First-principles data

crystal	space group	case	method	remark	result	observed
YCrF6	Fm-3m	-	r2SCAN+U	-	band gap pressure coefficient 26.2 meV/GPa; calculated ∂E_g/∂(ln V) -2.51 eV; calculated derivative of the smallest direct gap with respect to ln V -2.64 eV; logarithmic volume derivative of the magnetic moment 0.06; bulk modulus −V(∂P/∂V) 95.8 GPa	-
orthorhombic MnHfSi	No. 62	-	r2SCAN + spin-orbit coupling	-	m_L(Hf) with spins along the a direction -0.008 μ_B	-
ScNbO4	Pnc2	-	DFT (r2SCAN)	-	scandium electric field gradient (V_zz) -2.24 ×10²¹ V/m²; asymmetry parameter η of the Sc EFG tensor 0.36; absolute value of eQV_zz/h at the scandium nucleus 11.9 MHz; position of the highest-frequency peak in the scandium NQR spectrum 2.52 MHz; niobium electric field gradient (V_zz) -10.6 ×10²¹ V/m²; asymmetry parameter η of the Nb EFG tensor 0.94	-
orthorhombic TbB	No. 63	-	r2SCAN+D4	-	volumetric mass density 7.69 g/cm^3; energy relative to the most stable decomposition products 4 meV per atom; total DOS at the Fermi energy 0.61 per eV per atom	-
chalcopyrite silver indium selenide	-	-	DFT (r2SCAN)	-	hole polaron binding energy (Fröhlich model) 10 meV; Fröhlich binding energy for electrons 4 meV	-
trigonal MnYCsCl6	No. 162	-	DFT (LDA)	doubtful: it includes the strain energy of another functional's geometry	ΔH_f -1.9 eV atom⁻¹	-
rhombohedral ZnSnO3 (11-20) with a cubic RuAl (100) overlayer	-	-	r2SCAN+rVV10	-	shortest distance across the interface 1.96 Å; interface dipole potential step ΔV -1.53 eV	-
cubic Al4TaY	No. 216	cell parameters taken from ScTaAl4	HISS	-	calculated energy band gap 0.0 eV	-
BaSrGa2	P4/mmm	-	PBEsol+D3(BJ)	doubtful: it includes the strain energy of another functional's geometry	ΔH_f -0.3 eV atom⁻¹	-
RbV2SbO8	Pnma	-	DFT (r2SCAN)	-	E(VB) − E(VB−1) 0.00 eV	-
MnNi2Ga2	P-3m1	-	DFT (r2SCAN)	-	calculated energy band gap 0.0 eV	-
monoclinic Zr5HfC6	No. 12	point defect S_i	DFT (r2SCAN)	with one C atom pushed out of its site, with the framework broken	E_b of one added S atom -1.65 eV	-
orthorhombic NbCu2KSe4	No. 40	point defect Nb_Cu, 4b (0.25, 0.39, 0.25)	r2SCAN+rVV10 with HSE06 band edges	-	(1+/2+) thermodynamic transition level above the valence band edge 0.17 eV; (1+/2+) thermodynamic transition level below the conduction band edge 2.04 eV; (0/1+) thermodynamic transition level above the valence band edge 0.95 eV; donor ionization energy (0/1+) 1.26 eV; acceptor ionization energy (1-/0) 1.81 eV; (1-/0) thermodynamic transition level below the conduction band edge 0.40 eV	-
cubic AgCl (111)/tetragonal K2PdCl4 (100) heterojunction, fit 2	-	-	r2SCAN+rVV10 with HSE06 band edges	-	valence band offset E_v(AgCl) − E_v(K2PdCl4) 1.78 eV; conduction band offset E_c(AgCl) − E_c(K2PdCl4) 1.09 eV	-
NaLiNb2S4	P-3m1	-	DFT-PBEsol	-	hole effective mass m_h* harmonically averaged over directions 0.603 m_0; isotropic shear modulus μ (Hill approximation) 57.47 GPa; isotropic Young's modulus in the Voigt–Reuss–Hill (VRH) scheme 140.9 GPa; elastic constant C11 188.2 GPa; elastic constant C12 52.64 GPa	-
triclinic iron pyroborate	No. 2	-	r2SCAN+U	-	electron band mass 1.60 m_0	-
orthorhombic BiAg2O3	No. 34	-	DFT (r2SCAN)	-	clamped-ion permittivity ε_∞ computed with the r2SCAN functional 8.47	-
orthorhombic Au2KPSe4	No. 23	at 1.5 gigapascals	HISS	-	calculated lowest direct bandgap 1.890 eV	-
orthorhombic FeMoB	No. 62	-	r2SCAN + spin-orbit coupling	-	Fe orbital moment for magnetization along the b axis 0.053 μ_B	-
orthorhombic ordered CdTe0.75Se0.25	No. 25	-	r2SCAN+rVV10 shifted to the HSE06 gap	-	n_a(589 nm) 2.88; refractive index along the b axis at 589 nm 2.91; refractive index n_c at 589 nm 2.92	-
monoclinic ordered Hf0.5Zr0.5Ta2MoC3	No. 6	+0.75% (010) biaxial strain	MACE-MPA-0 (machine-learned potential)	-	average volume per atom 13 Å^3/atom	-
orthorhombic PtW	No. 51	-	DFT (r2SCAN)	-	elastic modulus c44 132 GPa; elastic modulus c55 162 GPa; elastic modulus c66 123 GPa	-
cubic silver hexafluoroarsenate	No. 225	-	DFT (r2SCAN)	-	average volume per atom 18 Å^3/atom	-
Ca2AsP	P-6m2	-	r2SCAN+rVV10	-	elastic modulus c11 107 GPa; elastic modulus c12 42.6 GPa; elastic modulus c13 22.0 GPa; elastic modulus c33 90.5 GPa; elastic modulus c44 37.3 GPa	-
Cd3Zn3S2Se4	Pm	-	PET-OMAD-S (machine-learned potential)	-	average volume per atom 24 Å^3/atom	-
rhombohedral ordered In0.5Al0.5Te	No. 160	-	DFT (r2SCAN)	-	D(E) averaged from about 0.2 eV below to about 0.2 eV above E_F 0.183 states/eV per atom; Fermi-surface average of v_F 5.708 10⁵ m/s; energy per atom referenced to the I4/mcm structure 107.5 meV per atom	-
tetragonal Rh5Y3B2	No. 127	-	DFT (r2SCAN)	-	shear modulus 69.6 GPa; elastic modulus (E) 182 GPa; Poisson's ratio ν 0.31; volumetric mass density 8.56 g/cm^3; bulk modulus −V(∂P/∂V) 155 GPa; universal anisotropy index A^U 0.03	-
orthorhombic BeZnS2	No. 29	-	hybrid DFT (HSE06)	-	calculated energy band gap 4.4 eV	-
Cs2NaBiCl6	Fm-3m	on the r2SCAN+rVV10 structure	HISS	-	calculated energy band gap 5.1 eV	optical gap = 3.1 eV (powder, diffuse reflectance)
trigonal Sn2As2Se5	No. 164	-	r2SCAN+rVV10	-	calculated band gap of the monolayer 0.30 eV; calculated monolayer direct band gap 0.46 eV; calculated monolayer band gap with spin-orbit coupling 0.26 eV	-
HfTi2Ni2Pd2As4	Pm	-	DFT (r2SCAN)	-	number of 5d electrons per hafnium atom in filled states 3.1; Hf 5d-band center vs. E_F (occupied states) -3.33 eV; number of 3d electrons per titanium atom in filled states 2.9; Ti 3d-band center vs. E_F (occupied states) -2.25 eV; number of 3d electrons per nickel atom in filled states 8.9; Ni 3d-band center vs. E_F (occupied states) -2.22 eV	-
tetragonal PbHgCu2S4	No. 121	+2% (001) biaxial strain	DFT (r2SCAN)	without LO-TO splitting	highest-frequency Γ mode without LO–TO splitting 293 cm-1	-